r2SCAN with HSE06 band edges run on LaV2O6(IO3) (space group Pbcm), Mg on La's site, in equilibrium with the phases into which the crystal would decompose (remark: further charges may be stable) finished: energy of formation for net charge +1 with the electron chemical potential at the VBM = 1.29 eV, energy of formation for net charge -1 with the electron chemical potential at the VBM = 3.44 eV
rVV10 run on monoclinic C3IN (space group #11), at 1.5 GPa finished: lowest Γ-point phonon frequency excluding acoustic modes (imaginary reported as negative) = 45.54 1/cm
r²SCAN run on monoclinic SrPt2As2 (space group #14) (remark: metallic, and in good metals electrons carry most of the heat) finished: ratio of bulk modulus to shear modulus = 3.25, longitudinal elastic wave velocity (vl) = 3.76 km s⁻¹, shear-wave speed cs = 1.76 km s⁻¹, average elastic wave velocity vm = 1.98 km s⁻¹, ΘD = 217 K, minimum lattice thermal conductivity = 0.55 W/(m K)
r2SCAN+D3(BJ) run on monoclinic POFCl2 (space group #14) finished: a-axis lattice constant = 9.242 Å, unit-cell parameter b = 5.505 Å, c = 8.984 Å, volumetric mass density = 2.206 g/cm³, average nearest-neighbor distance ⟨dNN⟩ = 1.679 Å, conventional unit-cell parameter β = 115.6 deg
BEEF-vdW run on Ba2InSbSe5 (space group Cmc21) finished: a-axis lattice constant = 4.375 Å, unit-cell parameter b = 19.458 Å, c = 13.419 Å; vs experiment: a = 4.305, b = 18.968, c = 13.034 Å (153 K, diffraction, on the paper's own axes)
r²SCAN run on monoclinic BaAcTcN4 (space group #11) finished: energy offset between the first and second valence bands = 0.00 eV
r²SCAN run on tetragonal CaMoO4 (space group #141) finished: clamped-ion dielectric permittivity ε(∞) = 3.22, phonon contribution to the static permittivity = 5.03, refr. index = 1.79, birefringence Δn = 0.084, sub-gap reflectivity R = 0.081, electronic polarisability = 9.06 Å³ per formula unit; vs experiment: CaMoO4 (powellite, I41/a): refractive index 1.97 (at 589 nm, single listed index), size of the birefringence 0.011 (at 589 nm)
r2SCAN+U run on orthorhombic ZnMnSiO4 (space group #63) finished: K0 = 152 GPa